## InGaN<sub>2</sub> (indium gallium nitride) (R-3m, rhombohedral), uniaxial strain ∥ [0001]: +3%
HSE06@PBE results
calculated E<sub>gap</sub>: 1.44 eV
measured: In0.5Ga0.5N (alloy, wurtzite, P63mc): band gap 1.75 eV (film, 295 K, optical absorption)

## Co<sub>2</sub>Al<sub>2</sub>Ge (cobalt aluminum germanide) (P-3m1, trigonal)
DFT (r2SCAN) results
mass density: 6.14 g cm⁻³
atomisation energy per atom: 4.41 eV atom⁻¹
D(E<sub>F</sub>): 0.591 per eV per atom

## δ-NbH<sub>2</sub>, +2.4% strain along the [001] axis, no transverse cell relaxation
DFT (r2SCAN) results
remark: without LO-TO splitting
highest Γ-point phonon frequency: 1260 cm⁻¹

## Pt-Al compound PtAl (I4<sub>1</sub>/amd, tetragonal)
WC results
D(E) averaged from about 0.2 eV below to about 0.2 eV above E<sub>F</sub>: 0.194 states/eV per atom
average Fermi velocity: 9.935 10⁵ m/s

## Ag<sub>2</sub>HgI<sub>4</sub> (silver mercury iodide) (P2<sub>1</sub>, monoclinic)
DFT (r2SCAN) results
calculated min. direct gap: 1.27 eV
measured: Ag2HgI4 (I-4): band gap 2.45 eV (nanostructure, diffuse reflectance)

## Sc<sub>3</sub>Ta<sub>2</sub>N<sub>6</sub> (scandium tantalum nitride) (C2/m, monoclinic)
DFT-PBEsol results
total magnetic moment per atom: 0.00 μ_B/atom

## MoTaW2 (P4mm)
DFT (r2SCAN) results
elastic stiffness constant C<sub>13</sub>: 177.3 GPa
elastic stiffness constant C<sub>33</sub>: 472.0 GPa
elastic stiffness constant C<sub>44</sub>: 112.0 GPa
direction-averaged Drude plasma frequency: 7.121 eV
unscreened plasma energy in the basal plane: 7.122 eV
c-axis Drude plasma frequency: 7.120 eV

## Sr<sub>2</sub>Co<sub>2</sub>O<sub>5</sub> (strontium cobalt oxide) (P4/mbm, tetragonal)
r2SCAN+U results
total magnetic moment per atom: 0.00 μ_B/atom

## LiBaCl<sub>3</sub> (lithium barium chloride) (I4/mcm, tetragonal)
hybrid DFT (HSE06) results
calculated min. direct gap: 5.78 eV

## SnH2B2O5 (Cm)
r2SCAN+rVV10 results
formation enthalpy: -1.89 eV atom⁻¹

## TaON (P2<sub>1</sub>/m, monoclinic), compare: structure
LDA against the same structure results
LDA energy above the lower-energy polymorph in the trial report: 77 meV per atom

## Mg5Ni2O8 (P-1)
r2SCAN+U results
total magnetic moment per atom: 0.13 μ_B/atom